With r2SCAN+rVV10, we obtain for Mg2SeBr2 (No. 166) an isochoric heat capacity (50 K) of 40.0 J/(mol K), an isochoric heat capacity (100 K) of 82.5 J/(mol K), an isochoric heat capacity (200 K) of 110.5 J/(mol K), an isochoric heat capacity (298 K) of 118.0 J/(mol K), an isochoric heat capacity (600 K) of 123.0 J/(mol K) and an isochoric heat capacity (1000 K) of 124.0 J/(mol K).

With r2SCAN+rVV10, we obtain for SiTe2 (No. 72) an isochoric heat capacity (50 K) of 33.9 J/(mol K), an isochoric heat capacity (100 K) of 48.6 J/(mol K), an isochoric heat capacity (200 K) of 63.3 J/(mol K), an isochoric heat capacity (298 K) of 68.7 J/(mol K), an isochoric heat capacity (600 K) of 73.2 J/(mol K) and an isochoric heat capacity (1000 K) of 74.1 J/(mol K).

Calculations on GaCr4Se8 (No. 216) with r²SCAN yield an isochoric heat capacity (50 K) of 92 J/(mol K), an isochoric heat capacity (100 K) of 204 J/(mol K), an isochoric heat capacity (200 K) of 283 J/(mol K), an isochoric heat capacity (298 K) of 306 J/(mol K), an isochoric heat capacity (600 K) of 320 J/(mol K) and an isochoric heat capacity (1000 K) of 322 J/(mol K).

Calculations on Mn(SeO4)2 (No. 12) with r2SCAN+rVV10 yield an isochoric heat capacity (50 K) of 38 J/(mol K), an isochoric heat capacity (100 K) of 85 J/(mol K), an isochoric heat capacity (200 K) of 153 J/(mol K), an isochoric heat capacity (298 K) of 195 J/(mol K), an isochoric heat capacity (600 K) of 246 J/(mol K) and an isochoric heat capacity (1000 K) of 263 J/(mol K).

With r²SCAN, we obtain for cubic perovskite LiEuH3 an isochoric heat capacity (50 K) of 16.0 J/(mol K), an isochoric heat capacity (100 K) of 26.5 J/(mol K), an isochoric heat capacity (200 K) of 48.5 J/(mol K), an isochoric heat capacity (298 K) of 68.5 J/(mol K), an isochoric heat capacity (600 K) of 101.5 J/(mol K) and an isochoric heat capacity (1000 K) of 115.0 J/(mol K).

Calculations on TaON (C2/m) with r²SCAN yield an isochoric heat capacity (50 K) of 9.0 J/(mol K), an isochoric heat capacity (100 K) of 24.3 J/(mol K), an isochoric heat capacity (200 K) of 44.7 J/(mol K), an isochoric heat capacity (298 K) of 55.5 J/(mol K), an isochoric heat capacity (600 K) of 68.1 J/(mol K) and an isochoric heat capacity (1000 K) of 72.3 J/(mol K).

With r²SCAN, we obtain for LiLa(CO3)2 (C2/c) an isochoric heat capacity (50 K) of 26 J/(mol K), an isochoric heat capacity (100 K) of 73 J/(mol K), an isochoric heat capacity (200 K) of 124 J/(mol K), an isochoric heat capacity (298 K) of 154 J/(mol K), an isochoric heat capacity (600 K) of 205 J/(mol K) and an isochoric heat capacity (1000 K) of 230 J/(mol K).

With r2SCAN+U+rVV10, we obtain for Co(HSeO3)2·2H2O (No. 14) an isochoric heat capacity (50 K) of 49 J/(mol K), an isochoric heat capacity (100 K) of 110 J/(mol K), an isochoric heat capacity (200 K) of 192 J/(mol K), an isochoric heat capacity (298 K) of 245 J/(mol K), an isochoric heat capacity (600 K) of 323 J/(mol K) and an isochoric heat capacity (1000 K) of 360 J/(mol K).

With r²SCAN, we obtain for RhSb3 (No. 204) an isochoric heat capacity (50 K) of 31.2 J/(mol K), an isochoric heat capacity (100 K) of 68.0 J/(mol K), an isochoric heat capacity (200 K) of 89.6 J/(mol K), an isochoric heat capacity (298 K) of 95.2 J/(mol K), an isochoric heat capacity (600 K) of 98.4 J/(mol K) and an isochoric heat capacity (1000 K) of 99.2 J/(mol K).

With r2SCAN+U, we obtain for Ca6MoO8 (I4/mmm) an isochoric heat capacity (50 K) of 27 J/(mol K), an isochoric heat capacity (100 K) of 112 J/(mol K), an isochoric heat capacity (200 K) of 248 J/(mol K), an isochoric heat capacity (298 K) of 306 J/(mol K), an isochoric heat capacity (600 K) of 354 J/(mol K) and an isochoric heat capacity (1000 K) of 368 J/(mol K).

With r²SCAN, we obtain for RuO(SO4) (No. 15) an isochoric heat capacity (50 K) of 15.4 J/(mol K), an isochoric heat capacity (100 K) of 42.0 J/(mol K), an isochoric heat capacity (200 K) of 84.7 J/(mol K), an isochoric heat capacity (298 K) of 112.0 J/(mol K), an isochoric heat capacity (600 K) of 150.5 J/(mol K) and an isochoric heat capacity (1000 K) of 164.5 J/(mol K).

With r2SCAN+rVV10, we obtain for InSbSe4 (No. 10) an isochoric heat capacity (50 K) of 58.2 J/(mol K), an isochoric heat capacity (100 K) of 109.8 J/(mol K), an isochoric heat capacity (200 K) of 137.4 J/(mol K), an isochoric heat capacity (298 K) of 144.0 J/(mol K), an isochoric heat capacity (600 K) of 148.2 J/(mol K) and an isochoric heat capacity (1000 K) of 149.4 J/(mol K).

Calculations on MnIr3 (No. 221) with r²SCAN yield an isochoric heat capacity (50 K) of 30.8 J/(mol K), an isochoric heat capacity (100 K) of 68.0 J/(mol K), an isochoric heat capacity (200 K) of 89.6 J/(mol K), an isochoric heat capacity (298 K) of 95.2 J/(mol K), an isochoric heat capacity (600 K) of 98.4 J/(mol K) and an isochoric heat capacity (1000 K) of 99.2 J/(mol K).

With r2SCAN+U, we obtain for V2(SO4)3 (C2/c) an isochoric heat capacity (50 K) of 39 J/(mol K), an isochoric heat capacity (100 K) of 107 J/(mol K), an isochoric heat capacity (200 K) of 204 J/(mol K), an isochoric heat capacity (298 K) of 267 J/(mol K), an isochoric heat capacity (600 K) of 360 J/(mol K) and an isochoric heat capacity (1000 K) of 398 J/(mol K).

Experiment gives Na2SO4 (Fddd) a heat capacity of 128.2 J/(mol K) (298.15 K, evaluated compilation). Calculations on Na2SO4-V with r²SCAN yield an isochoric heat capacity (50 K) of 25.9 J/(mol K), an isochoric heat capacity (100 K) of 64.4 J/(mol K), an isochoric heat capacity (200 K) of 101.5 J/(mol K), an isochoric heat capacity (298 K) of 122.5 J/(mol K), an isochoric heat capacity (600 K) of 153.3 J/(mol K) and an isochoric heat capacity (1000 K) of 165.9 J/(mol K).

With r²SCAN, we obtain for Ag2GaS3 (Cc) an isochoric heat capacity (50 K) of 52.2 J/(mol K), an isochoric heat capacity (100 K) of 89.4 J/(mol K), an isochoric heat capacity (200 K) of 126.6 J/(mol K), an isochoric heat capacity (298 K) of 138.0 J/(mol K), an isochoric heat capacity (600 K) of 146.4 J/(mol K) and an isochoric heat capacity (1000 K) of 148.8 J/(mol K).

With r²SCAN, we obtain for KLaFe(CN)6 (No. 163) an isochoric heat capacity (50 K) of 69 J/(mol K), an isochoric heat capacity (100 K) of 130 J/(mol K), an isochoric heat capacity (200 K) of 214 J/(mol K), an isochoric heat capacity (298 K) of 261 J/(mol K), an isochoric heat capacity (600 K) of 314 J/(mol K) and an isochoric heat capacity (1000 K) of 342 J/(mol K).

With r2SCAN+rVV10, we obtain for RbKCd2P2 (No. 164) an isochoric heat capacity (50 K) of 68.4 J/(mol K), an isochoric heat capacity (100 K) of 108.6 J/(mol K), an isochoric heat capacity (200 K) of 134.4 J/(mol K), an isochoric heat capacity (298 K) of 142.2 J/(mol K), an isochoric heat capacity (600 K) of 147.6 J/(mol K) and an isochoric heat capacity (1000 K) of 148.8 J/(mol K).

Calculations on BiAlO3 (No. 26) with r²SCAN yield an isochoric heat capacity (50 K) of 17.0 J/(mol K), an isochoric heat capacity (100 K) of 37.5 J/(mol K), an isochoric heat capacity (200 K) of 73.0 J/(mol K), an isochoric heat capacity (298 K) of 94.0 J/(mol K), an isochoric heat capacity (600 K) of 115.0 J/(mol K) and an isochoric heat capacity (1000 K) of 121.0 J/(mol K).

When Sb2O3 (Pccn) is measured, the heat capacity is 24.23 cal/(mol K) (orthorhombic, 298 K). Calculations on Sb2O3 (No. 56) with r²SCAN yield an isochoric heat capacity (50 K) of 27.0 J/(mol K), an isochoric heat capacity (100 K) of 52.0 J/(mol K), an isochoric heat capacity (200 K) of 83.0 J/(mol K), an isochoric heat capacity (298 K) of 100.0 J/(mol K), an isochoric heat capacity (600 K) of 117.0 J/(mol K) and an isochoric heat capacity (1000 K) of 122.0 J/(mol K).

Calculations on NaY(PO4)F (No. 12) with r²SCAN yield an isochoric heat capacity (50 K) of 24.8 J/(mol K), an isochoric heat capacity (100 K) of 68.8 J/(mol K), an isochoric heat capacity (200 K) of 119.2 J/(mol K), an isochoric heat capacity (298 K) of 144.8 J/(mol K), an isochoric heat capacity (600 K) of 178.4 J/(mol K) and an isochoric heat capacity (1000 K) of 191.2 J/(mol K).

With r²SCAN, we obtain for ErAG (Er3Al5O12) an isochoric heat capacity (50 K) of 34 J/(mol K), an isochoric heat capacity (100 K) of 108 J/(mol K), an isochoric heat capacity (200 K) of 256 J/(mol K), an isochoric heat capacity (298 K) of 346 J/(mol K), an isochoric heat capacity (600 K) of 450 J/(mol K) and an isochoric heat capacity (1000 K) of 480 J/(mol K).

With r²SCAN, we obtain for Ca2CuF6 (No. 64) an isochoric heat capacity (50 K) of 29.7 J/(mol K), an isochoric heat capacity (100 K) of 90.9 J/(mol K), an isochoric heat capacity (200 K) of 164.7 J/(mol K), an isochoric heat capacity (298 K) of 193.5 J/(mol K), an isochoric heat capacity (600 K) of 216.0 J/(mol K) and an isochoric heat capacity (1000 K) of 221.4 J/(mol K).

Calculations on BaYAuTe3 (No. 11) with r2SCAN+rVV10 yield an isochoric heat capacity (50 K) of 87.6 J/(mol K), an isochoric heat capacity (100 K) of 127.2 J/(mol K), an isochoric heat capacity (200 K) of 143.4 J/(mol K), an isochoric heat capacity (298 K) of 147.0 J/(mol K), an isochoric heat capacity (600 K) of 148.8 J/(mol K) and an isochoric heat capacity (1000 K) of 149.4 J/(mol K).

With r²SCAN, we obtain for D023 Pd3In an isochoric heat capacity (50 K) of 38.4 J/(mol K), an isochoric heat capacity (100 K) of 74.4 J/(mol K), an isochoric heat capacity (200 K) of 92.4 J/(mol K), an isochoric heat capacity (298 K) of 96.4 J/(mol K), an isochoric heat capacity (600 K) of 98.8 J/(mol K) and an isochoric heat capacity (1000 K) of 99.6 J/(mol K).

With r²SCAN, we obtain for dolomite-type CaSn(BO3)2 an isochoric heat capacity (50 K) of 17 J/(mol K), an isochoric heat capacity (100 K) of 58 J/(mol K), an isochoric heat capacity (200 K) of 120 J/(mol K), an isochoric heat capacity (298 K) of 157 J/(mol K), an isochoric heat capacity (600 K) of 211 J/(mol K) and an isochoric heat capacity (1000 K) of 233 J/(mol K).

With r2SCAN+rVV10, we obtain for Ba4SiP4 (P-43n) an isochoric heat capacity (50 K) of 83.7 J/(mol K), an isochoric heat capacity (100 K) of 146.7 J/(mol K), an isochoric heat capacity (200 K) of 194.4 J/(mol K), an isochoric heat capacity (298 K) of 208.8 J/(mol K), an isochoric heat capacity (600 K) of 220.5 J/(mol K) and an isochoric heat capacity (1000 K) of 223.2 J/(mol K).

Calculations on CaRuO4 (P-1) with r²SCAN yield an isochoric heat capacity (50 K) of 18.0 J/(mol K), an isochoric heat capacity (100 K) of 52.2 J/(mol K), an isochoric heat capacity (200 K) of 93.6 J/(mol K), an isochoric heat capacity (298 K) of 114.6 J/(mol K), an isochoric heat capacity (600 K) of 138.0 J/(mol K) and an isochoric heat capacity (1000 K) of 145.2 J/(mol K).

With r2SCAN+rVV10, we obtain for Sr3P2 (No. 206) an isochoric heat capacity (50 K) of 43.5 J/(mol K), an isochoric heat capacity (100 K) of 85.0 J/(mol K), an isochoric heat capacity (200 K) of 111.5 J/(mol K), an isochoric heat capacity (298 K) of 118.5 J/(mol K), an isochoric heat capacity (600 K) of 123.0 J/(mol K) and an isochoric heat capacity (1000 K) of 124.0 J/(mol K).

With r²SCAN, we obtain for Ca4GeSi (R-3m) an isochoric heat capacity (50 K) of 40.8 J/(mol K), an isochoric heat capacity (100 K) of 97.2 J/(mol K), an isochoric heat capacity (200 K) of 132.6 J/(mol K), an isochoric heat capacity (298 K) of 141.6 J/(mol K), an isochoric heat capacity (600 K) of 147.6 J/(mol K) and an isochoric heat capacity (1000 K) of 148.8 J/(mol K).

With r2SCAN+U, we obtain for NiTa2Te2O10 (No. 2) an isochoric heat capacity (50 K) of 48 J/(mol K), an isochoric heat capacity (100 K) of 123 J/(mol K), an isochoric heat capacity (200 K) of 228 J/(mol K), an isochoric heat capacity (298 K) of 284 J/(mol K), an isochoric heat capacity (600 K) of 345 J/(mol K) and an isochoric heat capacity (1000 K) of 363 J/(mol K).

With r2SCAN+U, we obtain for MnGe2O6 (No. 136) an isochoric heat capacity (50 K) of 8.1 J/(mol K), an isochoric heat capacity (100 K) of 41.4 J/(mol K), an isochoric heat capacity (200 K) of 108.9 J/(mol K), an isochoric heat capacity (298 K) of 152.1 J/(mol K), an isochoric heat capacity (600 K) of 200.7 J/(mol K) and an isochoric heat capacity (1000 K) of 215.1 J/(mol K).